DFT (LDA) run on NaYIn₂Br₆ [R3] finished: calculated smallest direct gap = 3.247 eV
DD-RSH-CAM run on HfSn₂O₆ [P3̄1m] finished: calculated smallest direct gap = 6.121 eV
HSE06+D3(BJ) run on C₁₈H₁₆N₂O₄ [P1̄] finished: calculated smallest direct gap = 3.566 eV, hole mass (harmonic mean over directions) = 3.419 m_e
hybrid DFT (HSE06) run on ZnTe [P6₄22], -2% (101̄0) biaxial strain finished: calculated smallest direct gap = 1.251 eV, hole mass (harmonic mean over directions) = 0.208 m_e, energy relative to the unstrained cell = 7.594 meV/atom, mean in-plane stress, positive in tension = -2.171 GPa; vs measured: unstrained ZnTe (cubic, F-43m): band gap = 2.26 eV (300 K); unstrained ZnTe (phase not stated): hole mass = 0.6 m_e (directional geometric average mass)
r²SCAN+SOC run on Cd₄ZnS₃Se₂ [Cm] finished: calculated smallest direct gap = 1.271 eV
hybrid DFT (HSE06) run on Ca₂ZrSnN₄ [P2/m] finished: calculated smallest direct gap = 2.253 eV
M05-2X run on Ca₂LaNbO₆ [P2₁/c] finished: calculated smallest direct gap = 8.391 eV
AM05 run on MgZrN2 [R-3m] finished: calculated smallest direct gap = 1.997 eV
hybrid DFT (HSE06) run on MgPb₂Sn₂Te₅ [R3m] finished: calculated smallest direct gap = 0.804 eV
TASK run on vacancy-ordered double perovskite Rb₂SnCl₆ [Fm3̄m], -1% uniaxial deformation along [001] finished: calculated smallest direct gap = 3.805 eV; vs measured: unstrained Rb2SnCl6 (Fm-3m): optical gap = 4.42 eV (powder, diffuse reflectance)
PBEsol0 run on Al₃NPAs [Imm2], -1% (001) biaxial strain finished: calculated smallest direct gap = 1.695 eV
DD-RSH-CAM run on rock-salt CaSe, +1% uniaxial deformation along [111] finished: calculated smallest direct gap = 4.539 eV; vs measured: unstrained CaSe (Fm-3m): smallest direct gap = 4.9 eV
DD-r²SCANH run on Bi₃AsSe₃Te₃ [R3m] finished: calculated smallest direct gap = 0.783 eV
HSE06+D3(BJ) run on Cu2SiCl6 [R3] finished: calculated smallest direct gap = 3.435 eV, hole mass (harmonic mean over directions) = 2.931 m_e
DFT (LDA) run on C₄O₂Se₄ [P2₁/c], cell parameters taken from C₄O₂S₄ finished: calculated smallest direct gap = 2.354 eV
DFT-PBEsol run on HfSi₂GeO₈ [Cmmm] finished: calculated smallest direct gap = 2.991 eV
DFT (LDA) run on C10F8 [P21/c] finished: calculated smallest direct gap = 2.936 eV
hybrid DFT (HSE06) run on LaY₅Sc₂O₁₂ [P1], under 3 GPa finished: calculated smallest direct gap = 6.163 eV, median energy of the optical transitions = 10.46 eV
SCAN0 run on Sc3Al2N5 [R-3m], +1% biaxial strain in the (0001) plane finished: calculated smallest direct gap = 3.887 eV
hybrid DFT (HSE06) run on MgCd₂Se₃ [P3̄m1], cell parameters taken from MgCd₂S₃ finished: calculated smallest direct gap = 1.878 eV
hybrid DFT (HSE06) run on CaTi2O4-type MgAl₂O₄, +3.6% (001) biaxial strain finished: calculated smallest direct gap = 6.411 eV
B1WC run on YBO₂Se [Cmc2₁], -1.2% uniaxial deformation along [010] finished: calculated smallest direct gap = 3.874 eV
hybrid DFT (HSE06) run on Mg₄SnSe₂Te₃ [R3m], +2% (0001) biaxial strain finished: calculated smallest direct gap = 1.397 eV
hybrid DFT (HSE06) run on Cs₂RbKF₄ [P2/m] finished: calculated smallest direct gap = 7.428 eV
DFT (r2SCAN) run on InAl₃P₂Sb₂ [P4̄m2] finished: calculated smallest direct gap = 1.443 eV
GW (G0W0 from PBEsol) run on K₂GeCl₆ [I4/m] finished: calculated smallest direct gap = 4.597 eV
DFT-PBEsol run on BeO [Pm3̄n], under 10 GPa finished: calculated smallest direct gap = 5.346 eV; vs measured: BeO (wurtzite, P63mc) at ambient pressure: band gap = 10.6 eV
hybrid DFT (HSE06) run on (100) BaAg₂GeS₄ surface [I222], thickness t = 10.0 Å (remark: doubtful: a label or description may not fit the structure that was computed) finished: calculated smallest direct gap = 2.168 eV
hybrid DFT (HSE06) run on K₂NaScF₆, (100) thin film, with a thickness of about 12 Å finished: calculated smallest direct gap = 6.893 eV
hybrid DFT (HSE06) run on ZnCd5S2Te4 [P3m1] finished: calculated smallest direct gap = 1.061 eV, hole mass (harmonic mean over directions) = 0.319 m_e
mBJ run on Ga₂AlBN₄ [P4̄2m], applied [100]–[001] shear of +0.75% finished: calculated smallest direct gap = 3.910 eV
DD-RSH-CAM run on RaMgSbH [P3m1] finished: calculated smallest direct gap = 2.643 eV